When Hf$_2$V$_2$C$_3$ (hafnium vanadium carbide) (space group C2/m, no. 12) is calculated with r2SCAN, the volume is 12.1 A^3/atom.
We ran r2SCAN on intermetallic Ca$_3$Cu$_4$Zn$_2$ (space group C2/m, no. 12) and found that its ε$_2$^inter(3 eV) is 3.9 and its ε$_2$^inter(5 eV) is 4.5.
When Ga6Fe6Tb (space group Immm, #71) is calculated with r2SCAN, the C$_{44}$ is 50.9 GPa, the C$_{55}$ is 76.0 GPa and the C$_{66}$ is 57.6 GPa.
We ran r2SCAN with HSE06 band edges on substitutional Fe on the Si site in β-silicon nitride and found that its zero-phonon line energy E$_{ZPL}$ for capture of a hole by the defect with charge -2 is 4.03 eV, its reorganisation energy λ for hole capture by a centre of charge -2 is 0.57 eV, its mean phonon energy ħω for hole capture at q = -2 is 112 meV, its Huang–Rhys factor (lower bound) for hole capture in the -2 charge state is 5.0, its classical barrier for nonradiative hole capture in charge state -2 is 5.31 eV and its peak emission energy E$_{em}$ for hole capture at charge -2 (if radiative) is 3.46 eV.
When Gd$_3$BiO$_7$ (gadolinium bismuth oxide) (space group P-1, no. 2) is calculated with r2SCAN, the one-dimensional rms displacement of Gd atoms at 298 K is 0.068 Å, the one-dimensional rms displacement of Bi atoms at 298 K is 0.056 Å and the one-dimensional rms displacement of O atoms at 298 K is 0.085 Å.
We ran r2SCAN on Ba2Sc2(B2O5)(BO3)2 (space group C2/c) and found that its ΔE$_{hull}$ is 0.0 meV per atom, its E$_{coh}$ is 6.75 eV per atom and its ρ is 4.14 g/cm³.
We ran r2SCAN on intermetallic NiAuGa (space group Cmcm, no. 63) and found that its C$_{11}$ is 168 GPa, its C$_{12}$ is 117 GPa, its C$_{13}$ is 114 GPa, its C$_{22}$ is 157 GPa, its C$_{23}$ is 116 GPa and its C$_{33}$ is 234 GPa.
When amorphous SiN$_{0.613}$ (density 2.712 g/cm³) is calculated with r2SCAN+rVV10 (remark: a learned potential made the glass), the modulus of elasticity is 187 GPa, the CN_avg is 3.63, the mean bond length is 1.978 Å, the E$_{form}$ is -0.568 eV per atom and the calculated pressure is -0.97 GPa.
When CaNiBN (space group P4/nmm, no. 129) is calculated with r2SCAN, the lightness in the CIE L*a*b* color space is 73, the CIE a* is -1, the color parameter b* is 9 and the metric chroma C*$_{ab}$ is 9.
When n-type carriers in YInS$_2$ (yttrium indium sulfide) (space group R3m, no. 160) is calculated with HSE06 + spin-orbit coupling, the highest power factor normalised by the relaxation time at 300 K is 27 ×10¹⁰ W/(m K² s), the highest power factor normalised by the relaxation time at 600 K is 58 ×10¹⁰ W/(m K² s) and the highest power factor normalised by the relaxation time at 900 K is 78 ×10¹⁰ W/(m K² s).
When beryllium telluride (BeTe) (space group F-43m, no. 216) (carriers: holes) is calculated with full matrix elements in PBEsol, on HSE06's bands, the μ$_p$ (full-matrix-element calculation) is 780 cm2/V·s.
We ran r2SCAN on Pd$_8$Si$_2$Se (space group C2/m, no. 12) and found that its DOS at the Fermi level is 0.32 per eV per atom.
When K$_5$V$_3$F$_{14}$ (potassium vanadium fluoride) (space group Cccm, no. 66) is calculated with r2SCAN+U, the K/G is 1.78, the longitudinal wave speed c$_L$ is 4.49 km s⁻¹, the shear wave velocity is 2.54 km s⁻¹, the v$_m$ is 2.83 km s⁻¹, the Debye characteristic temperature is 339 K and the minimum lattice contribution to the thermal conductivity is 0.86 W m-1 K-1.
We ran HSE06 on Ba$_5$SnS$_6$ (barium tin sulfide) (space group C2/m, no. 12) (+3% (100) biaxial strain) and found that its longest center-to-vertex distance in the Ba coordination polyhedron is 3.292 Å and its strain perpendicular to the (100) plane is -2.916 %.
When a (100)-oriented slab of intermetallic LaAuGaAl$_2$ (~9 Å thick ({100} of the parent tetragonal lattice), outermost Al replaced by Sn) is calculated with HSE06, the WF is 4.14 eV.
We ran AFQMC on cohesion (with the RPA's size correction) on Li$_5$AsSe$_4$Cl$_2$ (space group Amm2, no. 38) and found that its E$_{coh}$ (AFQMC) is 3.31 eV per atom and its ratio of the correlation contribution to the total cohesive energy is 37.5 %.
When CdCrF$_6$ (cadmium chromium fluoride) (space group R-3, no. 148) is calculated with HLE16 (remark: doubtful: so small a gap may close between the k-points), the calculated bandgap energy is 0.04 eV.
When zinc blende gallium antimonide (space group F-43m, no. 216) (-2.4% (001) biaxial strain, out-of-plane dimension fixed) is calculated with LDA (remark: without LO-TO splitting), the top zone-centre optical mode is 247 1/cm. In experiments on unstrained GaSb (zinc blende, F-43m), the highest zone-centre phonon is 225.6 cm⁻¹ (Raman scattering).
When Ba$_2$PN$_3$ (space group P-1, no. 2) is calculated with r2SCAN, the principal component of the electric field gradient at the phosphorus site is -4.52 ×10²¹ V/m² and the EFG asymmetry parameter η at the P site is 0.89.
When Mg2ZnHg7S6Se4 (space group C2) is calculated with HSE06, the mean separation ⟨d⟩ between zinc and its 4 closest neighbors is 2.379 Å and the mean separation ⟨d⟩ between mercury and its 4 closest neighbors is 2.598 Å.
When Rb2UI6 (space group P21/c) is calculated with r2SCAN+U, the net spin moment is 0.00 μB per atom.
We ran r2SCAN on Sr$_6$SnS$_8$ (strontium tin sulfide) (space group Fm-3m, no. 225) and found that its enthalpy of formation is -2.08 eV per atom.
We ran r2SCAN on Sc$_5$SbTe$_5$ (space group Cm, no. 8) and found that its volume is 27.4 A^3/atom.
We ran r2SCAN on BiGa$_2$Al(BO$_3$)$_4$ (space group C2, no. 5) and found that its vib. free energy (50 K) is 101 meV per atom, its vib. free energy (100 K) is 100 meV per atom, its vib. free energy (200 K) is 94 meV per atom, its vib. free energy (298 K) is 83 meV per atom, its vib. free energy (600 K) is 17 meV per atom and its vib. free energy (1000 K) is -120 meV per atom.